Calculated properties

Mg2SeS (#166), temperature: 300 by self-consistent phonons (a learned potential corrected by PBEsol, on DFT's structure as the potential relaxed it when warm) → SCPH phonon free energy at 300 K using a machine-learned potential corrected to PBEsol -7.5 meV atom⁻¹, lattice vibrational contribution to the entropy at 300 K within SCPH on a PBEsol-corrected potential 116.4 J/(mol K), SCPH phonon stabilisation temperature with an interatomic potential corrected to PBEsol 0.0 K
La2Sr2Sb3 (#82) by PBEsol, quasi-harmonic to first order, at constant pressure, with the electrons' part, if any → molar heat capacity C_p at 300 K using the PBEsol functional 177.8 J/(mol K)
magnesium hafnate (MgHfO3) (#161) by PBEsol, harmonic → ratio of upper to lower edge frequency of the lowest phonon band gap (PBEsol, 1 if no gap) 1.33, phonon zero-point energy (ZPE) with the PBEsol functional 66.6 meV atom⁻¹, phonon entropy at 298 K calculated with the PBEsol functional 91.5 J/(mol K), isochoric heat capacity at T = 298 K from harmonic lattice dynamics (DFT-PBEsol) 95.5 J/(mol K)
BeErSi (#194) by PBEsol, quasi-harmonic to first order, at constant pressure, with the electrons' part, if any → molar heat capacity C_p at 300 K using the PBEsol functional 63.3 J/(mol K)
sodium arsenide (Na3As) (#194) by GGA-PBEsol → standard entropy at 298.15 K 158.44 J/(mol K) [experiment: standard entropy = 130 J/(mol K) (single crystal, 298.15 K)]
OsZrH6 (#216), element: H by a learned potential, harmonic, at constant volume, on a structure that the potential relaxed and DFT didn't → MLIP harmonic C_V(298 K) 87.2 J/(mol K)
ScCuSn (P63mc), element: Sn by r2SCAN, harmonic → r2SCAN first phonon gap ω_top/ω_bottom (no gap = 1) 1, r2SCAN ZPE 29.8 meV atom⁻¹, vib. entropy (298 K, r2SCAN) 101.1 J/(mol K), r2SCAN Sn-projected mean phonon frequency ⟨ω⟩ 136 cm^-1, tin mean force constant ⟨F⟩ calculated with r2SCAN 147 N/m, 1D u_rms(Sn) at 0 K (r2SCAN) 0.035 Å
AlCo2Na3O6 (#12) by PBEsol, harmonic → ratio of upper to lower edge frequency of the lowest phonon band gap (PBEsol, 1 if no gap) 1, phonon zero-point energy (ZPE) with the PBEsol functional 72.5 meV atom⁻¹, phonon entropy at 298 K calculated with the PBEsol functional 181 J/(mol K), isochoric heat capacity at T = 298 K from harmonic lattice dynamics (DFT-PBEsol) 222 J/(mol K)
FeLa2NaO6 (#148) by PBEsol, harmonic, at constant volume → isochoric heat capacity at T = 298 K from harmonic lattice dynamics (DFT-PBEsol) 200 J/(mol K)
Cs2TlGaF6 (Fm-3m) by PBEsol, quasi-harmonic to first order, at constant pressure, with the electrons' part, if any → molar heat capacity C_p at 300 K using the PBEsol functional 237 J/(mol K)
Cu4IBr3 (P-43m) by PET-OMAD-S (machine-learned potential) → mean linear thermal expansivity at 300 K 12.84 10⁻⁶/K, Grüneisen parameter at 300 K 1.149, constant-pressure heat capacity at 300 K 196.32 J/(mol K), standard entropy at 298.15 K 357.68 J/(mol K)
B1 sodium bromide (NaBr), at 6 gigapascals by GGA-PBEsol → mean linear thermal expansivity at 300 K 17.68 10⁻⁶/K, Grüneisen parameter at 300 K 1.400, constant-pressure heat capacity at 300 K 48.50 J/(mol K), standard entropy at 298.15 K 72.86 J/(mol K) [experiment: NaBr (B1, Fm-3m) at ambient pressure: standard entropy = 86.82 J/(mol K) (298 K); NaBr (Fm-3m) at ambient pressure: Grüneisen parameter = 1.55 (expansion), heat capacity = 51.38 J/(mol K) (298 K); NaBr (NaCl type, Fm-3m) at ambient pressure: linear thermal expansion coefficient = 43 10⁻⁶/K]
U2Mo3Si4 (P21/c) by PBEsol, quasi-harmonic to first order, at constant pressure → molar heat capacity C_p at 300 K using the PBEsol functional 209.7 J/(mol K)
SnZnYb (#186), element: Zn by r2SCAN, harmonic → r2SCAN first phonon gap ω_top/ω_bottom (no gap = 1) 1.1, r2SCAN ZPE 20.5 meV atom⁻¹, vib. entropy (298 K, r2SCAN) 129.6 J/(mol K), r2SCAN Zn-projected mean phonon frequency ⟨ω⟩ 129 cm^-1, zinc mean force constant ⟨F⟩ calculated with r2SCAN 71 N/m, 1D u_rms(Zn) at 0 K (r2SCAN) 0.0487 Å
Sr2SF2 (P-3m1), temperature: 300 by self-consistent phonons (a learned potential corrected by r2SCAN, on DFT's structure as the potential relaxed it when warm) → vibrational entropy at 300 K from SCPH with an r2SCAN-corrected machine-learning potential 151.5 J/(mol K), minimum T with no imaginary phonon modes (SCPH + r²SCAN-corrected MLIP) 0.0 K
orthorhombic ferric molybdate (Fe2Mo3O12) by a learned potential, quasi-harmonic to first order, at constant pressure, on a structure that the potential relaxed and DFT didn't → constant-pressure heat capacity at 300 K from a machine-learning potential 314 J/(mol K)
zircon-type ScPO4 (I41/amd) by GGA-PBEsol → mean linear thermal expansivity at 300 K 5.381 10⁻⁶/K, linear thermal expansion coefficient perpendicular to the c axis at 300 K 5.405 10⁻⁶/K, CTE ∥ c at 300 K 5.333 10⁻⁶/K, Grüneisen parameter at 300 K 0.999, constant-pressure heat capacity at 300 K 98.52 J/(mol K), standard entropy at 298.15 K 83.76 J/(mol K) [experiment: linear thermal expansion coefficient = 5.5 10⁻⁶/K (zircon, 293 to 1473 K, average over axes, high-temperature XRD), linear thermal expansion coefficient = 8.4 10⁻⁶/K (zircon, along c, 293 to 1473 K, high-temperature XRD), heat capacity = 93.05 J/(mol K) (298 K)]
In2AlSb3 (I-4m2) by PET-OMAD-S (machine-learned potential) → lowest optical-branch frequency at the BZ center (negative for an imaginary mode) 45.33 cm^-1, mean linear thermal expansivity at 300 K 5.881 10⁻⁶/K, Grüneisen parameter at 300 K 0.660, constant-pressure heat capacity at 300 K 142.98 J/(mol K), standard entropy at 298.15 K 243.00 J/(mol K)
double perovskite La2LiSbO6, element: Sb by r2SCAN, harmonic, at constant volume → C_v (r2SCAN, harmonic, T = 298 K) 199 J/(mol K)
CdI2-type zirconium ditelluride (ZrTe2) by r2SCAN+D4, harmonic → highest r2SCAN phonon frequency 223 cm^-1, r2SCAN ZPE 20.9 meV atom⁻¹, wavenumber of the largest-magnitude imaginary phonon at the r2SCAN level including dispersion interactions (negative by convention, 0 if none) 0 cm^-1, C_v (r2SCAN, harmonic, T = 298 K) 72.9 J/(mol K) [experiment: heat capacity = 74.1 J/(mol K) (298.15 K, low-temperature calorimetry)]
hcp hafnium (Hf) (#194), at 4.5 gigapascals by PET-OMAD-S (machine-learned potential) → lowest optical-branch frequency at the BZ center (negative for an imaginary mode) 75.58 cm^-1, mean linear thermal expansivity at 300 K 6.893 10⁻⁶/K, Grüneisen parameter at 300 K 1.170, constant-pressure heat capacity at 300 K 24.60 J/(mol K), standard entropy at 298.15 K 44.42 J/(mol K) [experiment: Hf (P63/mmc) at ambient pressure: Grüneisen parameter = 0.98, standard entropy = 43.6 J/(mol K) (298 K); Hf (hcp, P63/mmc) at ambient pressure: linear thermal expansion coefficient = 5.9 10⁻⁶/K; Hf (hexagonal, P63/mmc) at ambient pressure: heat capacity = 6.15 cal/(mol K) (298 K)]
halite (table salt) (NaCl) by PET-OMAD-S (machine-learned potential) → mean linear thermal expansivity at 300 K 36.88 10⁻⁶/K, Grüneisen parameter at 300 K 1.542, constant-pressure heat capacity at 300 K 50.32 J/(mol K), standard entropy at 298.15 K 72.32 J/(mol K) [experiment: linear thermal expansion coefficient = 40 10⁻⁶/K (halite, 273 to 373 K), Grüneisen parameter = 1.57 (high-temperature limit, thermal expansion data), heat capacity = 50.5 J/(mol K) (298 K), standard entropy = 17.2 cal/(mol K) (298 K, heat capacity integration)]
PtLiH (#123), element: H by r2SCAN, harmonic, at constant volume → C_v (r2SCAN, harmonic, T = 298 K) 49.2 J/(mol K)
orthorhombic indium vanadate (InVO4) by PBEsol, harmonic → ratio of upper to lower edge frequency of the lowest phonon band gap (PBEsol, 1 if no gap) 1.32, phonon zero-point energy (ZPE) with the PBEsol functional 71.4 meV atom⁻¹, phonon entropy at 298 K calculated with the PBEsol functional 119.4 J/(mol K)
carbon (C) (#227) by GGA-PBEsol → mean linear thermal expansivity at 300 K 1.033 10⁻⁶/K, Grüneisen parameter at 300 K 0.753, constant-pressure heat capacity at 300 K 6.297 J/(mol K), standard entropy at 298.15 K 2.351 J/(mol K) [experiment: linear thermal expansion coefficient = 1 10⁻⁶/K (293 K, selected literature value), Grüneisen parameter = 1.1 (diamond, 293 K, from expansion), heat capacity = 6.113 J/(mol K) (diamond, 298 K), standard entropy = 2.4 J/(mol K) (diamond, 298 K)]
hafnium silicon selenide (HfSiSe) (#129) by GGA-PBEsol → lowest optical-branch frequency at the BZ center (negative for an imaginary mode) 96.26 cm^-1, mean linear thermal expansivity at 300 K 8.893 10⁻⁶/K, Grüneisen parameter at 300 K 1.538, constant-pressure heat capacity at 300 K 69.00 J/(mol K), standard entropy at 298.15 K 85.62 J/(mol K)
AlGaPSb (#156) by PET-OMAD-S (machine-learned potential) → standard entropy at 298.15 K 123.20 J/(mol K)
Sn3BiAgTe5 (#160), temperature: 600 by PET-OMAD, anharmonic (SCPH), on a structure that the potential relaxed and DFT didn't → MLIP-based SCPH lattice vibrational free energy at 600 K -268.5 meV atom⁻¹, S_vib (600 K, SCPH, MLIP) 681 J/(mol K), dynamical stabilization temperature (SCPH, machine-learned potential) 0.0 K
Ru3YB2 (#191) by PET-OMAD-S (machine-learned potential) → mean linear thermal expansivity at 300 K 7.931 10⁻⁶/K, Grüneisen parameter at 300 K 1.976, constant-pressure heat capacity at 300 K 127.92 J/(mol K), standard entropy at 298.15 K 154.20 J/(mol K)
AlZnPt4Si (#123) by r2SCAN, harmonic → r2SCAN first phonon gap ω_top/ω_bottom (no gap = 1) 1.16, r2SCAN ZPE 32.2 meV atom⁻¹, vib. entropy (298 K, r2SCAN) 237.3 J/(mol K)
TiHf3 (#221) by GGA-PBEsol → mean linear thermal expansivity at 300 K 8.016 10⁻⁶/K, Grüneisen parameter at 300 K 1.264, constant-pressure heat capacity at 300 K 102.76 J/(mol K), standard entropy at 298.15 K 180.56 J/(mol K)
IrScB2 (#62) by PET-MAD, by thermodynamic integration → melting point predicted by a universal machine-learning interatomic potential 1866 K, heat of fusion by a universal potential 116.4 kJ/mol, solid-to-liquid volume change predicted by a foundation-model potential 9.6 %